{"compound": "Pnnm RuP2 (001)/Cmcm Ta3N5 (001) heterostructure, fit 2", "method": "r²SCAN+rVV10 with HSE06 band edges", "valence band offset (film relative to the substrate) [eV]": 1.45, "conduction band offset (film relative to the substrate) [eV]": 0.256}
{"compound": "Ru2Si3", "space_group": "Pbcn, No. 60", "system": "Ru vacancy, direct coordinates 0 0.04 0.25, Wyckoff symbol 4c", "method": "r²SCAN with HSE06 band edges", "remark": "further charges may be stable", "(+2/0) level relative to the valence band maximum [eV]": 0.61, "(+2/0) level's depth below the conduction band minimum [eV]": 0.48, "(0/-2) level relative to the valence band maximum [eV]": 0.62, "(0/-2) level's depth below the conduction band minimum [eV]": 0.47}
{"compound": "Ca (111)/Ta-terminated Ta2N (0001) (ε-Fe2N type) interface", "method": "r²SCAN+rVV10", "work of separation W_sep [J/m^2]": 2.42, "W_adh (upper limit 2 × metal surface energy) [J/m^2]": 1.12, "wetting angle [degrees]": 0, "interface distance d_int [angstrom]": 2.71}
{"compound": "Zn2SiO4", "space_group": "I-42m, No. 121", "method": "DFT-r2SCAN", "average second-order on-site IFC of Zn atoms [N/m]": 178, "average second-order on-site IFC of Si atoms [N/m]": 742, "average second-order on-site IFC of O atoms [N/m]": 304}
{"compound": "ScTaRu2", "space_group": "P4/mmm", "method": "DFT-r2SCAN", "calculated energy gap including spin-orbit interaction [eV]": 0.00}
{"compound": "TiPt4Al3", "space_group": "P4/mmm, No. 123", "method": "PET-OMat-S (machine-learned potential)", "lowest zone-center optical phonon frequency (negative if imaginary) [cm^-1]": -63.41}
{"compound": "KCaScCl6", "space_group": "P-31c, No. 163", "method": "r²SCAN+rVV10", "principal EFG component Vzz at the Cl site [×10²¹ V/m²]": 4.63, "(Vxx − Vyy)/Vzz at the Cl site": 0.77, "absolute value of the nuclear quadrupole coupling constant of chlorine [MHz]": 9.14, "highest nuclear quadrupole resonance frequency of chlorine [MHz]": 5.00}
{"compound": "CaAsP", "space_group": "C2", "method": "DFT-r2SCAN", "Ca phonon band center [cm^-1]": 167, "As phonon band center [cm^-1]": 155, "P phonon band center [cm^-1]": 254}
{"compound": "ScRhPdSb", "space_group": "F-43m, No. 216", "method": "DFT-r2SCAN", "D(EF) with spin-orbit interaction [per eV per atom]": 0.51}
{"compound": "K2MgGeS4", "space_group": "I-42m", "method": "MS-B86bl", "E_form [eV/atom]": -1.0}
{"compound": "MoP", "space_group": "P-6m2", "system": "+3.6% shear strain between [11-20] and [0001]", "method": "DFT-HSE06", "calculated bandgap [eV]": 0.0, "measured": "unstrained MoP (P-6m2): band gap 0 eV (a metal, no gap)"}
{"compound": "alpha-quartz SiO2", "space_group": "P3221", "method": "Vashishta (force field)", "V/N [A^3/atom]": 13, "measured": "volume 12.55 Å³/atom (diffraction)"}